First-principles data

[PBEsol] ordered Sn0.75Ge0.25S2, isolated sheet: mh* (harmonic average over directions) = 0.410 m₀
[GW (G0W0@r2SCAN)] Ca3Mg2P8 (calcium magnesium phosphide) (space group C2/m, no. 12): calculated band gap Eg = 1.86 eV
[spin-polarised G0W0@HSE06] FeF3 (space group Pm-3m): energy of the lowest unoccupied d state relative to the CBM (G0W0 on HSE06) = 0.00 eV
[PBEsol] Fe-Co-Pd compound FeCoPd (space group I4mm, no. 107), (110) surface, 5.8 Å film: average distance from each atom to its closest neighbor = 2.421 Å, slab thickness between the outermost nuclei = 3.946 Å, shortest interatomic distance = 2.296 Å
[PBE+D3(BJ)] TiMoS4 (titanium molybdenum sulfide) (space group P-6m2, no. 187) (remark: doubtful): density of states within about 0.4 eV of the Fermi energy = 0.229 states/eV per atom
[PBEsol, harmonic] Hf-Au compound HfAu4 (space group P21/m, no. 11): PBEsol highest phonon frequency ω_max = 159 cm-1, PBEsol minimum phonon frequency ω_min (negative if imaginary, otherwise set to 0) = 0 cm-1, lowest zone-centre optic phonon wavenumber calculated with PBEsol (negative when imaginary) = 53 cm-1, average Au vibrational frequency (PBEsol) = 96 cm-1, Au RMS thermal displacement per Cartesian direction at 298 K from PBEsol = 0.079 Å, Au RMS thermal displacement per Cartesian direction at 0 K from PBEsol = 0.0319 Å
[r2SCAN] BaNiC2 (barium nickel carbide) (space group Amm2, no. 38), (111) surface, no spin (remark: may be polar): γ_surf = 0.84 J/m^2
[r2SCAN+D3] orthorhombic BaCu2Se2: mean atomic volume = 21.2 Å^3/atom [measured: volume = 21.75 Å³/atom (diffraction)]
[r2SCAN] SrPtGe (strontium platinum germanide) (space group Pnma, no. 62): mean atomic volume = 21.6 Å^3/atom
[r2SCAN] MnOsF6 (space group R-3): calculated direct band gap = 0.51 eV
[r2SCAN] Li3Pd3InGe5 (lithium palladium indium germanide) (space group Pbam, no. 55): E_f = -0.39 eV atom⁻¹
[r2SCAN] fergusonite-type NdTaO4: mass per unit volume = 8.11 g/cm^3, E_compound − E_competing phases = -64 meV per atom